Boltzmann equation in PET-MAD, on a structure that the potential relaxed and DFT didn't run on monoclinic Tl₃CuO₂ in C2/c, temperature: 300 finished: share of the lattice thermal conductivity that is tunnelling between modes at 300 K by the Boltzmann equation in a learned potential = 37 %, share of the heat-carrying phonons' scattering that is by four-phonon collisions at 300 K by the Boltzmann equation in a learned potential = 18 %, free path beyond which half of the heat is carried at 300 K by the Boltzmann equation in a learned potential = 2.8 nm
rev-vdW-DF2 run on monoclinic AgAuBr₄ in C2/c finished: density = 6.15 g/cm³, energy above competing phases = -30 meV/atom
GGA-PBEsol run on cubic Al in Fm3̄m, +0.5% uniaxial strain along [110] finished: density of states within about 0.2 eV of the Fermi level = 0.386 states/eV per atom, mean Fermi velocity = 14.90 10⁵ m/s, Drude plasma energy (mean over directions) = 12.44 eV, resistivity times mean free path, ρλ (mean over directions) = 5.009 10⁻¹⁶ Ω m², energy relative to the unstrained cell = 0.232 meV/atom, uniaxial stress, positive in tension = 0.738 GPa; vs lab value: unstrained Al (Fm-3m): plasma energy 14.8 eV, product of resistivity and mean free path 7.6 10⁻¹⁶ Ω m² (single crystal, by Fuchs' model, residual resistivity against thickness)
PET-MAD-S 1.6 (machine-learned potential) run on rhombohedral Si₄GeSn₃ in R3m, -0.8% biaxial strain in the (0001) plane finished: energy relative to the unstrained cell = 1.236 meV/atom, mean in-plane stress, positive in tension = -0.971 GPa
GGA-PBEsol run on rhombohedral K₂ClBr in R3̄m finished: electron effective mass = 0.40 electron masses
GGA-PBEsol run on zinc-blende InP in F4̄3m finished: volume = 25.3 Å³ per atom; vs lab value: volume 25.03 Å³/atom (diffraction)
GGA-PBEsol run on RbN2 in I4/mmm finished: volume = 20.9 Å³ per atom
GGA-PBEsol run on CsCl-type HfRu finished: formation energy = -0.76 eV per atom; vs lab value: formation enthalpy -184 kJ/mol (by calorimetry)
GGA-PBEsol run on frankdicksonite (BaF₂) finished: Poisson's ratio (Hill average) = 0.317, longitudinal speed of sound in a polycrystal = 4.391 km/s, transverse speed of sound in a polycrystal = 2.271 km/s, elastic Debye temperature = 281.1 K; vs lab value: Poisson's ratio 0.31 (cubic, polycrystal, 293 K), longitudinal speed of sound 4.342 km/s (fluorite, 298 K, Hill average, pulse superposition), transverse speed of sound 2.28 km/s (fluorite, polycrystal), Debye temperature 282 K (cubic)
HSE run on Cs2Ba2U2O9 in P-3m1 finished: theoretical least direct gap = 3.74 eV
PBEsol+DMFT at 600 K with a fixed double counting, paramagnetic run on Heusler Ru₂MnGe, double counting: fixed, kelvin: 600 finished: paramagnet's gap by DMFT = 0.0 eV, paramagnet's largest lasting local moment along one axis by DMFT = 3.2 μB, largest instantaneous local moment along one axis by DMFT = 3.44 μB
GW (G0W0 from PBE) run on zinc-blende ZnS in F-43m, -1% biaxial strain in the (001) plane finished: theoretical smallest direct gap = 3.394 eV; vs lab value: unstrained ZnS (zinc blende, F-43m): band gap 3.7 eV
HSE run on rhombohedral ThHgAsP in R3m finished: formation energy = -0.68 eV per atom
r²SCAN+U+rVV10 run on monoclinic Mn₃F₈ in P2 finished: density = 3.73 g/cm³, energy above competing phases = 29 meV/atom
r²SCAN run on tetragonal SrGa₂ in I4₁/amd finished: volume = 25.1 Å³ per atom
GGA-PBEsol run on tetragonal TiSiC₂ in P4̄m2 finished: formation energy = -0.02 eV per atom
GGA-PBEsol run on lime (CaO), at 5 GPa (remark: without LO-TO splitting) finished: highest zone-center phonon = 303 cm⁻¹; vs lab value: CaO (Fm-3m) at ambient pressure: highest zone-centre phonon 295 cm⁻¹ (infrared dielectric response)
an independent-particle absorption spectrum (r²SCAN+rVV10, shifted to HSE06's gap) run on tetragonal K₂PtBr₄ in P4/mmm finished: birefringence at 589 nm = 0.247, refractive index at 589 nm = 1.87, theoretical height of the onset of absorption above the band gap = 1.70 eV
r²SCAN run on rhombohedral Np₂GeSe in R3̄m finished: density = 9.63 g/cm³, states at Fermi level = 0.29 per eV per atom
r²SCAN run on rhombohedral Si₂OF₆ in R3̄ finished: density = 2.46 g/cm³, energy above competing phases = 2 meV/atom, cohesive energy = 5.26 eV/atom
r²SCAN run on orthorhombic BaNiC in Pnma finished: largest atomic moment = 0.54 μB, magnetisation = 0.00 T, size of the spin polarisation at Fermi level = 0.0 %, lead of parallel spins over the best other order = -21 meV per magnetic atom
GGA-PBEsol run on B2 RuAl in Pm-3m, -2% biaxial strain in the (001) plane finished: resistivity from phonons at 300 K (in the basal plane) = 6.365 μΩ cm, resistivity from phonons at 300 K (along c) = 6.350 μΩ cm, electron-phonon coupling constant λ = 0.360, electrons' mean free path at 300 K = 9.247 nm; vs lab value: unstrained RuAl (Pm-3m): resistivity 14.3 μΩ cm (polycrystal, 300 K, van der Pauw)
r²SCAN run on orthorhombic CaCu₂O₃ in Pmmn finished: volume = 12.2 Å³ per atom
r²SCAN+rVV10 run on tetragonal Rb₂HfOF₄ in P4/mmm finished: theoretical band gap = 5.26 eV